- Ti2NbTe6 [P-31m]: r2SCAN+D4 (remark: the magnetic order is undecided) magnetic moment 0.00 μB per atom
- NaYbS2 [R-3m]: LDA (remark: in its own antiferromagnetic order) magnetic moment 0.00 μB per atom; vs measured: saturation moment per atom = 0.4 μB (in a saturating field, in the basal plane, high-field magnetization)
- Mg4Ta5C8 [Immm]: r²SCAN (remark: the magnetic order is undecided) magnetic moment 0.04 μB per atom
- CrRh2S4 [Fd-3m]: LDA magnetic moment 0.00 μB per atom
- Ti3Cr3CN5 [P3m1]: HSE06 magnetic moment 0.72 μB per atom
- beta-strontium disilicide: r²SCAN magnetic moment 0.00 μB per atom
- ZrCoRhAl [F-43m]: r²SCAN magnetic moment 0.00 μB per atom
- fresnoite-type Rb2V3O8: r2SCAN+U magnetic moment 0.08 μB per atom
- Ni3Pt5 [P4/mmm]: r²SCAN magnetic moment 0.58 μB per atom
- Ba3Cu2Ga [P-3m1]: r²SCAN (remark: the magnetic order is undecided) magnetic moment 0.07 μB per atom
- Laves phase CsBi2 [Fd-3m]: r2SCAN+rVV10 magnetic moment 0.00 μB per atom
- CeY3Pa4C8 [R-3m]: HSE06 magnetic moment 0.00 μB per atom